First-principles data

[rev-vdW-DF2] B2 RuAl: cell volume per atom = 13 Å³/atom; vs lab value: volume = 13.39 Å³/atom (diffraction)
[PBE+D3(BJ)] SbScSe2Te (R3m, No. 160), two-dimensional structure, layer count 3: cleavage energy E_cl = 0.6 J m⁻²
[r2SCAN+D4] AuTeS (P-1, No. 2): cell volume per atom = 25 Å³/atom
[r2SCAN+rVV10] SrPtAl (P4/nmm): D_calc = 7.42 g/cc, cohesive energy = 4.85 eV atom⁻¹, total DOS at the Fermi energy = 0.59 per eV per atom